DFT results

Formula, Symmetry, Case, Functional, Remark, Result, measured
LiAs, P21/c, holes, HSE06+SOC, -, highest power factor normalised by the relaxation time at 300 K 8.8 ×10¹⁰ W/(m K² s); highest power factor normalised by the relaxation time at 600 K 22 ×10¹⁰ W/(m K² s); highest power factor normalised by the relaxation time at 900 K 36 ×10¹⁰ W/(m K² s), -
triclinic C5H12Cl2N4OZn, "P-1, No. 2", at 3 GPa, r2SCAN+D3(BJ), -, atomic volume 8.9 Å3/atom, "C5H12Cl2N4OZn (P-1) at ambient pressure: volume = 11.14 Å³/atom (100 K, diffraction)"
bilayer with CdBr2 on top of MoxW1−xTe2 (x = 0.75), -, -, r2SCAN+rVV10, -, interlayer adhesion energy 12.5 meV Å⁻²; interlayer distance d 3.72 Å; interlayer dipole step -0.0417 eV, -
In2TeSe4, I4/m, at 600 K, r2SCAN+rVV10, -, phonon frequency below which 50% of the heat is carried 32 cm⁻¹; phonon frequency below which 90% of the heat is carried 77 cm⁻¹, -
tetragonal Cd3BeS4, "I-42m, No. 121", point defect V_{S}, r2SCAN with HSE06 band edges, -, "ZPL for capture of a valence-band hole (initial charge state +1) 1.60 eV; relaxation energy for hole capture in charge state +1 1.31 eV; mean energy of the phonons coupled to hole capture by a centre of charge +1 14 meV; S (Huang–Rhys, lower bound) for h⁺ capture at q = +1 94.4; classical energy barrier for hole capture by multiphonon emission at charge +1 0.02 eV", -
trigonal Ho2O2Se, "P-3m1, No. 164", -, DFT-r2SCAN, without LO-TO splitting, highest Γ-point phonon frequency 477 cm⁻¹, -
(1 1 2) tetragonal Pd5GaP surface, "P4/mmm, No. 123", -, the study of adsorption in HSE06 (starting from r2SCAN's structures), -, adsorption energy E_ads of H at the HSE06 level -0.75 eV, -
monoclinic Li3Sc2(PO4)3, -, -, DFT-HSE06, -, calculated direct band gap 7.01 eV; calculated electronic band gap E_g with SOC included 6.98 eV, -